Simulation summary

Task: estimate the r²SCAN result for IrRu₃Pt₂MgLiO₁₆ (#44).
Answer: calculated E_g 0.1 eV

Task: estimate the r2SCAN0 result for B1 lithium fluoride.
Answer: calculated E_g 13.3 eV
Measurements on it find a band gap of 13.7 eV (rock salt, mostly low-temperature values).

Task: estimate the r²SCAN result for SnV (#139).
Answer: calculated E_g 0.0 eV

Task: estimate the DFT-LDA result for nickel monoaluminide (#63).
Answer: calculated E_g 0.0 eV
When NiAl (CsCl structure, Pm-3m) is measured, the band gap is 0 eV (metallic, no gap).

Q: What does PBEsol+U+SOC give for Ru₂SrO₆ (#162)?
A: The calculated E_g is 0.0 eV.
Experimentally, Ru2SrO6 (P-31m) has a band gap of 0.4 eV (single crystal, 10 K, Ru L3 RIXS).

Q: What does WC give for In₅Ag (#123)?
A: The calculated E_g is 0.0 eV.

Q: What does HSE give for Ga₂SeS₂ (#9)?
A: The calculated E_g is 2.7 eV.

Task: estimate the r²SCAN result for Zn₂K₃Cl₂F₅ (#139).
Answer: calculated E_g 4.8 eV